First-principles data

| Crystal | Symmetry | System | Theory | Remark | Result | measured |
|---|---|---|---|---|---|---|
| BBrN2Sr2 | R-3m | - | HSE06 hybrid DFT | - | calculated minimum direct band gap 4.08 eV | - |
| FLuO5Zr2 | Imm2 | - | r²SCANh | - | net spin moment 0.00 Bohr magnetons per atom | - |
| AlInP2 | P3m1 | - | DFT (PBEsol) | - | elastic stiffness coefficient c13 40.70 GPa; elastic stiffness coefficient c33 153.1 GPa; elastic stiffness coefficient c44 30.24 GPa; VRH Poisson's ratio 0.290; theoretical Vickers hardness (H_v, empirical model) 5.584 GPa; v_L (polycrystal) 5.802 km s⁻¹ | - |
| MnRhSi2Th | P42/mmc | - | r2SCAN meta-GGA | - | formation energy per atom -0.88 eV/atom | - |
| Cd2SeTe2Zn | I-4m2 | - | Stillinger-Weber (force field) | without LO-TO splitting | top zone-centre optical mode 266 1/cm | - |
| MoS4W | Cm | ultrathin sheet, 1 layer | DFT-LDA | - | cleaving energy 0.33 J/m2 | - |
| CaCuN | P63/mmc | - | HSE06 hybrid DFT | - | calculated bandgap 0.65 eV | - |
| Ag3In | P-3m1 | - | DFT-LDA | - | volume per atom 17.7 Å3/atom | Ag3In (Pm-3m): volume = 17.79 Å³/atom (diffraction) |
| AsCa6I3P2 | C2/m | - | DFT (PBEsol) | - | average bond length from P to its 6 closest atoms 2.828 Å; average bond length from As to its 6 closest atoms 2.880 Å | - |
| CuI | P-3m1 | - | a calculation of effective masses (r²SCAN on HSE06+D3's structure, without spin-orbit coupling) | - | smallest principal effective mass of holes 1.96 m_e; largest principal effective mass of holes 2.33 m_e; energy separation between the highest and second-highest valence bands at the VBM k-point 0.00 eV; minimum energy separation to the next conduction band for states near the CBM 1.07 eV; minimum VB1–VB2 splitting over states near the VBM 0.00 eV | CuI (γ, F-43m): hole mass = 1.4 m_e |
| Al2CoCu | Fm-3m | - | EAM (force field) | - | bulk modulus K 80 GPa | - |
| CdSi5P5Cl2 | P3m1 | - | r²SCAN+rVV10 | - | net spin moment 0.00 Bohr magnetons per atom | - |
| Ba2MnIrO6 | Fm-3m | - | r²SCAN+U | - | net spin moment 0.20 Bohr magnetons per atom | - |
| BaCaIN | R3m | - | r²SCAN+rVV10 | - | volume per atom 26.5 Å3/atom | - |
| InNa2O4Y | C2/m | - | r2SCAN meta-GGA | - | net spin moment 0.00 Bohr magnetons per atom | - |
| TiOF2 | Cc | - | r2SCAN meta-GGA | - | clamped-ion dielectric permittivity ε(∞) 3.80 | - |